Computed values

Calculations on Cs2KMnF6 (Fm-3m) with LDA yield a calculated energy gap of 0.47 eV. With HSE06, we obtain for ordered CaAs0.25P2.75 (P1, no. 1) a calculated energy gap of 1.83 eV. Calculations on B-Ta2O5 (under 3 GPa pressure) with r²SCAN yield a calculated energy gap of 3.74 eV. As measured, Ta2O5 (Amm2) at ambient pressure has a band gap of 4.0 eV (powder, diffuse reflectance). Calculations on Al2Se3S2 (Cm) (+2% uniaxial strain along [010]) with PBEsol yield a calculated energy gap of 1.88 eV. Calculations on potassium gallium oxide (KGaO2) (P63/mmc, no. 194) with B1WC yield a calculated energy gap of 4.78 eV. With HSE06, we obtain for LuZrTi2P2 (I4mm) (+0.75% biaxial strain in the (001) plane) a calculated energy gap of 0.00 eV. With r²SCAN, we obtain for Cs3HS2O8 (C2/m) a calculated energy gap of 6.19 eV. With HSE06, we obtain for a (001) slab of titanium zinc oxide (Ti3Zn2O) (roughly 8 angstroms thick, using the ordered phase's crystallographic axes, outermost titanium atoms replaced by chromium) a calculated energy gap of 0.00 eV. With RS-DDH, we obtain for magnesium zirconium tin oxide (Mg2ZrSnO6) (R3, no. 146) a calculated energy gap of 6.45 eV. Calculations on ordered Hf0.2Zr0.8SeTe (P3m1, no. 156) with HSE06 yield a calculated energy gap of 0.00 eV. With MS2, we obtain for half-Heusler LuNiSb (F-43m) a calculated energy gap of 0.25 eV. Calculations on C13H16Ru (P-1, no. 2) (under 2 GPa pressure) with r2SCAN0 yield a calculated energy gap of 5.08 eV. With r²SCAN, we obtain for CoNiPd2 (P2/m) a calculated energy gap of 0.00 eV. Calculations on lanthanum rhodium sulfide (LaRhS3) (Pnma, no. 62) with HSE06 yield a calculated energy gap of 1.28 eV. Calculations on intermetallic Nb3V8Mo (P3m1, no. 156) with r²SCAN yield a calculated energy gap of 0.00 eV. Calculations on KNO3 (R32, no. 155) with HSE06 yield a calculated energy gap of 5.15 eV. Calculations on iron cobalt zinc boride (FeCo5Zn2B2) (P4/mbm, no. 127) with r²SCAN yield a calculated energy gap of 0.00 eV. With r²SCAN, we obtain for Ti12AuIn3 (P4/mmm) a calculated energy gap of 0.00 eV. Calculations on calcium palladium gold germanide (Ca3Pd2Au2Ge4) (Immm, no. 71) with r²SCAN yield a calculated energy gap of 0.00 eV. With HSE06, we obtain for magnesium zirconium nitride (MgZrN2) (R-3m, no. 166) a calculated energy gap of 2.04 eV. Calculations on C22H16N2 (P-1, no. 2) with HSE06 yield a calculated energy gap of 3.05 eV. Calculations on orthorhombic Cu2GeSe3 (Imm2) with r²SCAN yield a calculated energy gap of 0.00 eV. Experimentally, Cu2GeSe3 (Imm2) has a band gap of 0.78 eV. Calculations on wurtzite-stannite Li2CdGeS4 with r2SCAN+rVV10 yield a calculated energy gap of 2.84 eV. As measured, it has a band gap of 3.15 eV. Calculations on magnesium nickel iron oxide (Mg30NiFeO32) (P4/mmm, no. 123) with HSE06 yield a calculated energy gap of 3.52 eV.